[r2SCAN] YNi4Al8 in I4/mmm: volume-specific absorption cross-section σ_abs/V of a small sphere in H₂O (400–700 nm) = 13 μm²/μm³, volume-specific absorption cross-section σ_abs/V of a small sphere in H₂O (700–1350 nm) = 5.6 μm²/μm³
[r2SCAN] TiCo4Au in F-43m: μ0M = 0.91 T, degree of spin polarisation at the Fermi energy = -43 %
[r2SCAN] Ba3SrNb2O9 in P6_3/mmc, +2% isotropic strain within the (0001) plane: perpendicular strain ε⊥ along the (0001) normal = -1.772 %
[r²SCAN+rVV10] MnCrS4 in P2/m: computed energy band gap of an isolated layer = 0.00 eV
[PBEsol] Ni6InSb in P-6m2: electronic density of states near the Fermi level (within about 0.2 eV) = 0.683 states/eV per atom, arithmetic mean of the Voigt and Reuss shear moduli = 72.54 GPa, modulus of elasticity (Hill average) = 192.8 GPa, elastic constant C11 = 293.9 GPa, elastic constant C12 = 134.2 GPa, elastic constant C13 = 126.1 GPa
[r2SCAN] HfNb2Au in P4mm: average partial charge on hafnium by Bader partitioning = 1.15 e, average partial charge on niobium by Bader partitioning = 0.16 e, average partial charge on gold by Bader partitioning = -1.48 e
[r2SCAN] CuIr2O6 in P321: μ0M = 0.30 T, degree of spin polarisation at the Fermi energy = 31 %
[r2SCAN] Ca3MgSn12 in P4/mmm, 119Sn Mössbauer spectrum: ⟨δ⟩ relative to CaSnO3 or SnO2 = 2.63 mm/s
[MACE-MPA-0 (machine-learned potential)] Cu5Ge in R32: lowest zone-center optical phonon frequency (negative if imaginary) = 94.19 cm⁻¹
[PBEsol] Rb2Na2SeTe in P4mm: lowest zone-center optical phonon frequency (negative if imaginary) = 52.76 cm⁻¹, direction-averaged optical dielectric constant = 4.191, orientationally averaged refractive index in the long-wavelength limit = 2.047, refractive index difference ne − no = -0.018
[HSE06] CeAm3As4 in Cmmm: computed energy gap for one spin direction = 0.48 eV
[r²SCAN + spin-orbit coupling] ScSbSe3 in P21/m, holes (remark: The undoped crystal's own electrons and holes change the coefficient by 10 μV/K or more up to 10¹⁸ per cm³ at 900 K, and the second set's often at heavier doping and lower temperature too. Those values hang on the gap, and on giving electrons and holes the same relaxation time. r2SCAN usually makes a gap too narrow. HSE06 gives these bands a gap of 1.08 eV): thermopower at 600 K for a doping level of 1e+18 cm⁻³ = 517 uV/K, thermopower at 600 K for a doping level of 1e+19 cm⁻³ = 323 uV/K, thermopower at 600 K for a doping level of 1e+20 cm⁻³ = 141 uV/K, thermopower at 600 K for a doping level of 1e+21 cm⁻³ = 36 uV/K
[r2SCAN] Ba2SrWN4 in Pmn2_1: mh* along b = 0.92 m_e, hole eff. mass (a direction) = 1.6 m_e, hole effective mass along the c axis = 2.0 m_e
[r²SCAN+rVV10] R-3m CuGaO2(01-12) on F-43m InP(110), fit 2: W_sep = 0.620 J/m², minimum atom–atom distance between film and substrate = 2.25 angstrom, interfacial dipole energy = -0.0646 eV
[GW (G0W0@HSE06)] silicon phosphide in R-3m, at p = 1.5 GPa: computed smallest direct gap = 2.818 eV; vs measured: SiP (Cmc21) at ambient pressure: band gap = 1.71 eV
[r2SCAN] In2Ga4PAs5 in Pmm2: lowest zone-center optical phonon frequency (negative if imaginary) = 50.93 cm⁻¹
[r2SCAN] calcium dodecahydro-closo-dodecaborate in C2/c: position of the strongest infrared absorption band = 2577 cm⁻¹, integrated intensity of the strongest infrared absorption band = 1459 km/mol, total IR intensity = 5723 km/mol, maximum polar-mode LO frequency ωLO = 2650 cm⁻¹
[r2SCAN] V4CrFe in P4/mmm: magnetization M = 0.03 μ_B/atom
[r²SCAN+U] CaMnF5 in C2/c: V/N = 14.5 Å³/atom; vs measured: CaMnF5 (P2/c): volume = 14.28 Å³/atom (293 K, diffraction)
[r²SCAN+rVV10] I4mm BaSrTi2O6(100) [perovskite (110)] on P-4m2 InGaSb2(100) [zincblende (110)]: W_sep = 0.70 J/m², minimum atom–atom distance between film and substrate = 1.90 angstrom, interfacial dipole energy = -0.74 eV
[r2SCAN] La5Ag4Au in P4/mmm: volume-specific absorption cross-section σ_abs/V of a small sphere in H₂O (400–700 nm) = 28 μm²/μm³, volume-specific absorption cross-section σ_abs/V of a small sphere in H₂O (700–1350 nm) = 7.7 μm²/μm³
[r²SCAN+U] MnFeO(BO3) in Pnma: dE_g/dP = -18.7 meV/GPa, computed band gap volume deformation potential = 2.80 eV, computed change in the smallest direct energy gap per unit volumetric strain = 2.81 eV, slope of ln(magnetic moment) vs. ln(volume) = 0.13, incompressibility K = 150 GPa
[r2SCAN] SrAgSn3 in Cmcm: mean atoms-in-molecules (AIM) basin volume for Sr = 22.4 Å^3, mean atoms-in-molecules (AIM) basin volume for Ag = 26.2 Å^3, mean atoms-in-molecules (AIM) basin volume for Sn = 31.0 Å^3
[r²SCAN+U] nickel(III) phosphate in Pnma, 600 K: cutoff frequency for 50% of the phonon heat transport in 100 nm grains = 89 cm⁻¹, cutoff frequency for 90% of the phonon heat transport in 100 nm grains = 222 cm⁻¹